{"compound": "NH4LuCl4", "space_group": "C2/c", "method": "r2SCAN with spin–orbit coupling", "r²SCAN energy gap with spin-orbit interaction [eV]": 5.34}
{"compound": "Ga2MgS4", "space_group": "P-42m", "method": "r2SCAN with spin–orbit coupling", "r²SCAN energy gap with spin-orbit interaction [eV]": 2.59}
{"compound": "gamma-Li3PO4", "method": "r2SCAN with spin–orbit coupling", "r²SCAN energy gap with spin-orbit interaction [eV]": 6.70, "experimental value": "optical gap 8.16 eV (single crystal, 293 K, optical absorption edge at K = 100 cm-1)"}
{"compound": "CdK4F6", "space_group": "R-3c", "method": "r2SCAN with spin–orbit coupling", "r²SCAN energy gap with spin-orbit interaction [eV]": 5.53}
{"compound": "Cd2K2Te2S", "space_group": "C2/m", "method": "r2SCAN with spin–orbit coupling", "r²SCAN energy gap with spin-orbit interaction [eV]": 1.94}
{"compound": "C10H10S8", "space_group": "P-1", "method": "r2SCAN with spin–orbit coupling", "r²SCAN energy gap with spin-orbit interaction [eV]": 1.86}
{"compound": "Ca6S5", "space_group": "C2/m", "method": "r2SCAN with spin–orbit coupling", "r²SCAN energy gap with spin-orbit interaction [eV]": 0.47}
{"compound": "RaCd2Sb2", "space_group": "P-3m1", "method": "r2SCAN with spin–orbit coupling", "r²SCAN energy gap with spin-orbit interaction [eV]": 0.00}
{"compound": "Ra2BiI", "space_group": "R-3m", "method": "r2SCAN with spin–orbit coupling", "r²SCAN energy gap with spin-orbit interaction [eV]": 0.82}
{"compound": "TaRb2FrTe4", "space_group": "I-42m", "method": "r2SCAN with spin–orbit coupling", "r²SCAN energy gap with spin-orbit interaction [eV]": 1.50}
{"compound": "Cd4OS3", "space_group": "Pmn21", "method": "r2SCAN with spin–orbit coupling", "r²SCAN energy gap with spin-orbit interaction [eV]": 1.14}
{"compound": "MgZnS2", "space_group": "I-42d", "method": "r2SCAN with spin–orbit coupling", "r²SCAN energy gap with spin-orbit interaction [eV]": 3.37}
{"compound": "C12H14ClNO2S", "space_group": "P-1", "method": "r2SCAN with spin–orbit coupling", "r²SCAN energy gap with spin-orbit interaction [eV]": 3.20}
{"compound": "Zn4Pb2Ba4B14O31", "space_group": "P1", "method": "r2SCAN with spin–orbit coupling", "r²SCAN energy gap with spin-orbit interaction [eV]": 3.87}
{"compound": "SnSe", "space_group": "P21/m", "method": "r2SCAN with spin–orbit coupling", "r²SCAN energy gap with spin-orbit interaction [eV]": 0.38, "experimental value": "SnSe (orthorhombic layered (GeS type), Pnma): band gap 0.8 eV (single crystal, 300 K, optical reflectance)"}
{"compound": "ScAsO4", "space_group": "Cmcm", "method": "r2SCAN with spin–orbit coupling", "r²SCAN energy gap with spin-orbit interaction [eV]": 3.62}